As measured, NdN (Fm-3m) has a density of 7.69 g/cm³ and a bulk modulus of 146 GPa (high-pressure powder X-ray diffraction). When NdN (space group Fm-3m, cubic) is calculated with r²SCAN, the shear modulus is 103 GPa, the Young's modulus is 250 GPa, the Poisson ratio is 0.22, the density is 7.67 g/cm³, the hydrostatic bulk modulus is 147 GPa and the universal anisotropy index is 0.01.